DFT results

Crystal	Space group	System	Method	Remark	E$_{vac}$ − E$_F$ [eV]	observed
PtZnAl$_4$(100)	I422	film 12.3 angstroms in thickness	DFT-PBE	-	4.25	-
HfMoN2	P-6m2	(11-20) surface, 10.8 Å film	DFT-PBE	-	3.04	-
PrNi$_2$B$_2$C(100)	I4/mmm	film 3.6 angstroms in thickness	DFT-PBEsol	-	4.09	-
Pa$_2$SbTe(110)	Fm$\bar{3}$m	-	r2SCAN+rVV10	-	3.22	-
NbMo(010)	Cmmm	film 13.6 angstroms in thickness	DFT-PBEsol	-	4.60	-
CoNiCu	-	film, in (100) orientation,, ~12 Å thick ({0001} of the parent hexagonal lattice), outermost Co replaced by Ru	DFT-PBEsol	-	5.48	-
Pd$_2$Pb$_2$As(010)	Cmc2$_1$	-	r2SCAN+rVV10	-	4.18	-
Ba$_2$Rh$_3$Ga(10$\bar{1}$1)	R$\bar{3}$m	-	DFT-r2SCAN	-	2.15	-
body-centered cubic K(111)	-	film 12.1 angstroms in thickness	DFT-r2SCAN	-	2.23	K (Im-3m): work function 2.25 eV (mean of literature values)
CsCu$_4$Au$_6$(001)	P4/mmm	-	DFT-PBE	-	1.52	-
3R-TaSe$_2$	-	two-dimensional crystal, thickness of 4 layers	r2SCAN+rVV10	-	5.59	TaSe2 (P63/mmc): work function 5.5 eV (film, 4 layers, in-situ ultraviolet photoemission)
HfSeTe	P3m1	two-dimensional crystal, thickness of 2 layers	PBE+D3(BJ)	doubtful	4.83	-
MnVO4	Cmmm	(100) surface, 9.5 Å film	DFT-PBE	-	6.43	-
Sn$_2$H	-	two-dimensional crystal, F-terminated in place of the outermost H	DFT-PBE	-	6.82	-
FeSi	-	(001) film, about 9 Å thick, with Ru for the outermost Fe	DFT-PBEsol	-	4.54	-
Ta$_2$Si(112)	I4/mcm	-	DFT-r2SCAN	-	4.08	-
MnZnTe2	P-3m1	(10-10) surface, 3.6 Å film	DFT (LDA)	-	4.83	-
Pa3Si	Pm-3m	(111) surface	DFT-PBE	-	3.43	-
CsCl-type YCu(211)	-	-	DFT-PBE	-	3.12	-
Au$_3$AgIn(11$\bar{2}$0)	P3m1	film 6.9 angstroms in thickness	DFT-r2SCAN	-	4.60	-
Zr$_2$VWTe$_8$	-	two-dimensional crystal	DFT (LDA)	not the ground state	4.85	-
Fe$_5$CoNi$_2$(010)	Cmm2	film 9.6 angstroms in thickness	vdW-DF-cx	-	4.69	-
CuAl(110)	P4/mmm	film 8.2 angstroms in thickness	DFT-PBE	-	4.44	-
MgHg	Pm-3m	(110) surface	DFT-r2SCAN	-	4.02	-
ordered Hf$_{0.5}$Zr$_{0.5}$Si(100)	P2$_1$/m	film 10.6 angstroms in thickness	vdW-DF	-	3.44	-
RuGe(110)	Pm$\bar{3}$m	film 12.7 angstroms in thickness	r2SCAN+rVV10	-	4.86	-
Hf2Ga3Bi	Cmcm	(010) surface	DFT-r2SCAN	-	4.20	-
Rh$_2$TiAl(211)	Fm$\bar{3}$m	-	DFT-r2SCAN	-	4.00	-
TiMoN$_2$	-	film, in (10$\bar{1}$0) orientation,, about 7 Å thick, with phosphorus in place of the outermost nitrogen	DFT-PBE	-	4.97	-
SnGeBi4Te8	Cm	sheet, 2 layers	vdW-DF2	doubtful	5.33	-
Hf$_2$RePd(331)	Fm$\bar{3}$m	-	r2SCAN+rVV10	-	4.11	-
Cd$_2$P$_3$I(001)	C2/c	film 14.7 angstroms in thickness	SCAN	-	5.03	-